- BiSb3S6 (space group Cm), at 0.5 GPa: rVV10 (remark: without LO-TO splitting) ω_max(Γ) 275 1/cm
- ZnGa2Se4 (space group P-42m): r2SCAN (remark: without LO-TO splitting) ω_max(Γ) 271 1/cm [observed: ZnGa2Se4 (alloy, I-42m): highest zone-centre phonon = 265.3 cm⁻¹ (Raman)]
- Sc3Ga2Al2N7 (space group R-3m), on the lattice of Sc3In2Al2N7: PET-OMat-S (machine-learned potential) (remark: without LO-TO splitting) ω_max(Γ) 630 1/cm
- MgZn4S4Te (space group R3m): PET-MAD-S 1.6+D3(BJ) (machine-learned potential) (remark: without LO-TO splitting) ω_max(Γ) 389 1/cm